Computed values

Li₂MnSiS₄ (Pna2₁, orthorhombic) by DFT (r2SCAN) => total magnetic moment per atom 0.0 μB/atom
Ti₄WIr₃ (P4/mmm, tetragonal) by DFT (r2SCAN) => total magnetic moment per atom 0.0 μB/atom
KH₂PO₂ (C2/c, monoclinic) by r2SCAN+rVV10 => total magnetic moment per atom 0.0 μB/atom
FePd2 (P63/mmc) by DFT (r2SCAN) (remark: the magnetic order is undecided) => total magnetic moment per atom 1.3 μB/atom
Sr₅Pa₃O₁₂ (P-62m, hexagonal) by DFT (r2SCAN) => total magnetic moment per atom 0.1 μB/atom
L12 Ni₃Fe by DFT-PBEsol => total magnetic moment per atom 1.2 μB/atom [experiment: saturation moment per atom 1.183 μB (magnetic induction)]
Na₂AgMnBr₅ (Cmc2₁, orthorhombic) by r2SCAN+U+rVV10 => total magnetic moment per atom 0.0 μB/atom
cochromite (CoCr₂O₄) by r2SCAN+U => total magnetic moment per atom 0.4 μB/atom [experiment: saturation moment per atom 0.0257 μB (spinel, 0 K)]
La2NiPdO6 (P21/c) by r2SCAN+U => total magnetic moment per atom 0.0 μB/atom
Sc₂MgZr₂ (P-3m1, trigonal) by DFT (r2SCAN) => total magnetic moment per atom 0.0 μB/atom
AgErS₂ (R-3m, rhombohedral) by hybrid DFT (HSE06) => total magnetic moment per atom 0.8 μB/atom
TlZnRuF6 (Imma) by DFT (r2SCAN) => total magnetic moment per atom 0.0 μB/atom
Mg2NiN2 (Fmmm) by DFT (r2SCAN) => total magnetic moment per atom 0.0 μB/atom
Na₄Mn₁₁O₂₄ (C2/m, monoclinic) by r2SCAN+U (remark: the magnetic order is undecided) => total magnetic moment per atom 0.8 μB/atom
CeTi₂O₆ (C2/c, monoclinic) by r2SCAN+rVV10 => total magnetic moment per atom 0.0 μB/atom
Ba3Mg2In2 (Pbcm) by DFT (r2SCAN) => total magnetic moment per atom 0.0 μB/atom